Simulation summary

[PBEsol, at 300 K with vibrations] PPdZr [Pnma]: volume at 300 K with vibrations by PBEsol = 15.66 Å³ per atom
[DFT (r2SCAN)] NaCl-type dysprosium monosulfide: shear modulus = 49 GPa, Young's modulus = 128 GPa
[DFT (r2SCAN)] Ag2HgSnSe4 [Pmn21]: volume = 28.2 Å³ per atom [expt.: volume 27.13 Å³/atom (diffraction)]
[DFT (PBEsol)] Al5Mo [P6_322]: lattice constant a = 4.879 Å, lattice constant c = 8.827 Å, density = 4.213 g/cm³, mean distance to the nearest neighbour = 2.738 Å [expt.: a = 4.912, c = 8.86 Å (diffraction); Al5Mo (phase not stated): density 3.981 g/cm³ (X-ray)]
[DFT (r2SCAN)] CaAuIn [P-62m]: density = 8.20 g/cm³, energy above competing phases = 12 meV/atom, cohesive energy = 3.39 eV/atom, states at Fermi level = 0.54 per eV per atom
[hybrid DFT (HSE06)] AgKO2Pt [Cmcm]: energy of formation = -0.73 eV per atom
[r2SCAN+U] F6MoTl2 [I4/mmm]: density = 6.35 g/cm³
[DFT (PBEsol)] AlMoN2 [P3m1]: bulk modulus = 226 GPa
[r2SCAN+U+rVV10] MnTiI5 [C2/m]: density = 4.93 g/cm³, energy above competing phases = 7 meV/atom
[DFT (r2SCAN)] BiAlO3 [Cm]: density = 7.92 g/cm³, cohesive energy = 5.13 eV/atom [expt.: BiAlO3 (perovskite, R3c): density 8.201 g/cm³ (from unit-cell volume)]
[hybrid DFT (HSE06)] scheelite-type sodium bismuth tungstate [I-4]: computed least direct gap = 4.82 eV, computed band gap with spin-orbit coupling = 3.71 eV, density = 7.53 g/cm³, energy above competing phases = 1 meV/atom [expt.: NaBiW2O8 (alloy, I41/a): band gap 3.6 eV (10 K, optical transmission), band gap 3.5 eV (300 K, optical transmission)]
[GFN1-xTB (tight binding)] 3C-silicon carbide, at 7.5 GPa: computed band gap = 1.91 eV [expt.: SiC (3C, F-43m) at ambient pressure: band gap 2.39 eV]
[PET-OMAD-S (machine-learned potential)] VFe2In [Fm-3m]: bulk modulus = 212 GPa
[MEAM (force field)] osbornite (titanium nitride), -0.5% biaxial strain in the (110) plane: volume = 9.5 Å³ per atom [expt.: unstrained TiN (Fm-3m): volume 9.51 Å³/atom (diffraction)]
[the Bethe-Salpeter equation (on r2SCAN's bands)] KCaH3 [Pm-3m]: binding energy of the lowest singlet exciton by the Bethe-Salpeter equation = 1.024 eV, height of the first bright exciton above the lowest singlet = 119 meV, total oscillator strength of the first bright exciton = 9.25 per nm³, best-polarised oscillator strength of the first bright exciton = 9.2 per nm³, height of the lowest singlet exciton above the lowest triplet = 386.0 meV
[DFT (r2SCAN)] AlNiZr [P-62m]: shear modulus = 77.7 GPa, Young's modulus = 199 GPa
[a learned potential, Reuss's bound at 300 K, on a structure that the potential relaxed and DFT didn't] BSn3V2Zr3 [P6_3/mcm]: Reuss bulk modulus at 300 K by a learned potential = 128.7 GPa
[DFT (PBEsol)] AgAl [P-3m1]: lowest optical phonon at the zone centre (negative if imaginary) = 57.45 cm⁻¹, resistivity from phonons at 300 K (in the basal plane) = 7.342 μΩ cm, resistivity from phonons at 300 K (along c) = 9.614 μΩ cm, electron-phonon coupling constant λ = 0.351, electrons' mean free path at 300 K = 17.74 nm
[DFT (PBEsol)] body-centered cubic potassium (remark: doubtful): volume = 70.7 Å³ per atom [expt.: volume 72.23 Å³/atom (78 K, diffraction)]
[DFT (r2SCAN)] GdMg8Ru [P4/mmm]: volume = 22.0 Å³ per atom
[DFT (r2SCAN)] AlB2-type tantalum diboride, +5.4% shear strain between [1-100] and [0001] (remark: without LO-TO splitting): top optical phonon = 816 cm⁻¹
[SevenNet-l3i5 (machine-learned potential)] Hf2N4NbZr [I-4m2] (remark: without LO-TO splitting): top optical phonon = 499 cm⁻¹
[DFT (r2SCAN)] CuTe2Y [P3m1]: density = 6.00 g/cm³, energy above competing phases = 31 meV/atom, cohesive energy = 4.20 eV/atom
[DFT (r2SCAN)] bcc tantalum, +0.5% biaxial strain in the (001) plane: resistivity from phonons at 300 K (in the basal plane) = 14.70 μΩ cm, resistivity from phonons at 300 K (along c) = 14.37 μΩ cm, electron-phonon coupling constant λ = 1.030, electrons' mean free path at 300 K = 3.319 nm [expt.: unstrained Ta (Im-3m): resistivity 12.4 μΩ cm (bulk), resistivity 12.3 μΩ cm (293 K), electron–phonon coupling constant 0.65 (by McMillan's formula, from Tc and Debye temperature, mu* = 0.13)]